Computed values

YAu4In (P4/mmm) by DFT (r2SCAN) → interband imaginary permittivity ε″ at 0.5 eV 86, interband imaginary permittivity ε″ at 0.75 eV 54, interband imaginary permittivity ε″ at 1 eV 44, interband imaginary permittivity ε″ at 1.25 eV 39, interband imaginary permittivity ε″ at 1.5 eV 23, interband imaginary permittivity ε″ at 2 eV 11
CuInGeSe₄ (I-4), vacancy on the Se sublattice (V_{Se}), in the growth regime where the defect forms most readily by r2SCAN+rVV10 with HSE06 band edges → E_form (EF at midgap) 1.66 eV
TlVO2(SO4)·3H2O (P21) by r2SCAN shifted to the HSE06 gap → refractive index in the long-wavelength limit 1.79, electronic dielectric constant 3.21, n(589 nm) 1.83, optical anisotropy Δn in the long-wavelength limit 0.119, birefringence Δn at 589 nm 0.130, Abbe no. 27
LaAuS (Cmce) by r2SCAN+rVV10 → mean atomic volume 23.1 Å3/atom
Mg₃TeSe₂ (Immm), ε_biax = -2% in the (010) plane by WC → mean atomic volume 21.9 Å3/atom
CuAl₂Se₄ (I-4) by DFT (LDA) → calculated band gap 0.00 eV
F-43m ZnS(110) on Fddd Sc2S3(001) by r2SCAN+rVV10 with HSE06 band edges → valence band offset of the film with respect to the substrate -0.157 eV, conduction band offset of the film with respect to the substrate 1.31 eV
Al₃BNP₃ (Cm) by DFT (LDA) (remark: doubtful: the gap is so narrow that the bands may be crossed or inverted) → calculated band gap 0.13 eV
(110)-oriented D1a WNi₄ surface, Ni-terminated, with Ni and W beneath by DFT (r2SCAN) → work function φ 4.51 eV
AgAuSe (P2₁) by r2SCAN+rVV10 → silver electric field gradient (Vzz) -9.89 ×10²¹ V/m², EFG asymmetry parameter η at the Ag site 0.69, EFG asymmetry parameter η at the Se site 0.99
(001)-oriented V₃Cu₂ surface (I4/mmm), slab thickness = 6.9 Å by DFT-PBEsol → work function φ 4.63 eV
SrNiTeO₆ (P312) by r2SCAN+U and r2SCAN → frequency of the most intense Raman mode 608 cm-1, percentage of the total Raman spectral area in the strongest line 43, differential Raman cross section per unit volume of the strongest line 1600 ×10⁻⁹ per cm per sr, Raman efficiency summed over all modes 3800 ×10⁻⁹ per cm per sr, isotropic average of the electronic dielectric tensor 4.69
Ba2Si5N8 (Pmn21) by DFT (r2SCAN) → mean Ba on-site force constant 121 N/m, mean Si on-site force constant 552 N/m, mean N on-site force constant 378 N/m
La3Rh8Pd (R-3m) by DFT (r2SCAN) → 5d-projected local density of states at the Fermi level per eV per lanthanum atom 0.33, 4f-projected local density of states at the Fermi level per eV per lanthanum atom 0.052, 4d-projected local density of states at the Fermi level per eV per rhodium atom 0.97, 4d-projected local density of states at the Fermi level per eV per palladium atom 0.37
Ca4BiTe2I (I4/mmm), (100) surface, 15.8 Å film by DFT-PBEsol → surface electron affinity 3.01 eV
TaTi4C5 (I4/m) by MS-PBEl → near-Fermi-level density of states (DOS, window half-width ≈ 0.2 eV) 0.201 states/eV per atom
CoPt₃ (Pm-3m) by rev-vdW-DF2 → total magnetic moment per atom 0.72 μB per atom; vs lab value: saturation moment per atom 0.61 μB
La2MnIr4As3 (P-4m2) by DFT (r2SCAN) → bulk modulus B 162 GPa
Mg2Co3Ga5 (C2/c) by DFT (r2SCAN) → 3d-projected local density of states at the Fermi level per eV per cobalt atom 0.73, 4s-projected local density of states at the Fermi level per eV per gallium atom 0.037, 4p-projected local density of states at the Fermi level per eV per gallium atom 0.21
Ca₂Mn(BO₃)₂ (C2/m) by r2SCAN+U → B–O nearest-neighbor distance 1.36 Å, Mn–O nearest-neighbor distance 2.15 Å, Ca–O nearest-neighbor distance 2.45 Å
C16H17NO2 (P-1) by r2SCAN+rVV10 shifted to the HSE06 gap → refractive index in the long-wavelength limit 1.79, electronic dielectric constant 3.19, n(589 nm) 1.84, optical anisotropy Δn in the long-wavelength limit 0.378, birefringence Δn at 589 nm 0.450, Abbe no. 18
V6Fe3B (Cmcm) by DFT (r2SCAN) → maximum local magnetic moment 2.61 Bohr magnetons, magnetization 0.00 T, magnitude of the spin polarization at the Fermi level 0.00 %
SnSe₂ (0001) (P-3m1) covered by Ag (111) (Fm-3m) by r2SCAN+rVV10 (remark: this method failed a lab check: work of separation) → work of separation 1.02 J m⁻²
melt-quenched amorphous Si₇₆H₁₈C₆ (2.363 g/cc) by r2SCAN+rVV10 (remark: a learned potential made the glass; the alloy has partly unmixed) → minimum thermal conductivity κ_min at room temperature from the Cahill model 1.2 W m⁻¹ K⁻¹, glass-limit thermal conductivity from Cahill's formula for T ≫ ΘD 1.4 W m⁻¹ K⁻¹, longitudinal wave velocity 7.63 km s⁻¹, S-wave velocity 4.27 km s⁻¹